Simulation summary

When kesterite Cu$_2$NiSnS$_4$ is calculated with PBE, the heat of formation is -0.32 eV/atom.
We ran r2SCAN+U on LiCo$_2$AuO$_4$ in P$\bar{3}$m1, No. 164 (temperature: 300) and found that its average κ$_L$ at room temperature without isotope scattering (r2SCAN+U, phonon BTE) is 30.55 W/m·K, its average frequency-normalised phonon broadening at room temperature at the r2SCAN+U level is 1.0 %, its relative contribution of phonon coherences to the lattice thermal conductivity at room temperature (BTE, r2SCAN+U) is 1 %, its r2SCAN+U BTE 4ph share of heat-carrying phonon scattering at room temperature is 13 % and its MFP above which phonons contribute half of κ$_L$ at room temperature from the Boltzmann transport equation with r²SCAN+U is 33.9 nm.
We ran PBEsol on Ti$_2$RuAl in P3m1, No. 156 and found that its θ$_D$ from elastic constants is 405.1 K.
We ran PBE on Th7Ni3As14 in Imm2 (compare: mixture) and found that its DFT-PBE atomic volume is 22.08 Å³ per atom and its PBE formation energy is -0.979 eV/atom.
When PtBe$_2$ in I4/mmm, No. 139 is calculated with PBEsol, the density ρ is 11.46 g/cm3 and the N(E$_F$) is 0.44 per eV per atom.
We ran r2SCAN+rVV10 on Sn$_2$(BF$_4$)F$_3$ in C2, No. 5 and found that its magnetic moment is 0.00 μ_B/atom.
When cubic AlSb is calculated with PET-OMAD-S (machine-learned potential) (remark: without LO-TO splitting), the highest phonon wavenumber at q = 0 (without LO–TO splitting) is 309 1/cm. Experimentally, it has a highest zone-centre phonon of 319 cm⁻¹ (infrared reststrahlen reflectivity).
When LiCl in P6$_3$mc, No. 186 is calculated with r2SCAN, the density ρ is 1.72 g/cm3, the energy relative to competing phases is -1028 meV/atom and the atomization energy per atom is 3.51 eV/atom. Experimentally, LiCl (Fm-3m) has a density of 2.1 g/cm³ (298 K) and a cohesive energy of 3.59 eV per atom (with the zero-point energy taken out).